{"formula": "Ti8O15", "sg": "P-1, No. 2", "xc": "r²SCAN+U", "density [g/cm³]": 4.23, "energy above competing phases [meV/atom]": 5}
{"formula": "Pb(110)/ZrSiO4(110) stack", "xc": "r²SCAN+rVV10", "shortest distance across [Å]": 2.69, "interface dipole [eV]": -0.414}
{"formula": "Zr2MgSc5", "sg": "P-1, No. 2", "xc": "r2SCAN", "resistivity times mean free path along worst axis [×10⁻¹⁶ Ω m²]": 63.3}
{"formula": "LaY2Mg3", "sg": "P4/mmm, No. 123", "xc": "MACE-MPA-0 (machine-learned potential)", "volume [Å³ per atom]": 28.7}
{"formula": "B2 GaRu(111) slab", "sg": "Pm-3m, No. 221", "case": "Ga termination above Ru", "xc": "r2SCAN", "work function [eV]": 4.79}
{"formula": "tetrabasic lead sulfate (Pb5O4(SO4))", "case": "Mn on the Pb site, crystallographic site 4e at (0.38, 0.06, 0.62), synthesis conditions most favoring the defect", "xc": "r²SCAN with HSE06 band edges", "remark": "further charges may be stable", "formation energy with Fermi level at valence band top (charge -1) [eV]": 4.75}
{"formula": "VNi3/Ga2AsSb(001) contact", "xc": "r2SCAN", "interface energy [J/m²]": 0.86}
{"formula": "Be4B (tetraberyllium boride)", "sg": "P4/nmm, No. 129", "lab value": "volume 8.00 Å³/atom (diffraction)", "xc": "r2SCAN", "volume [Å³ per atom]": 7.8}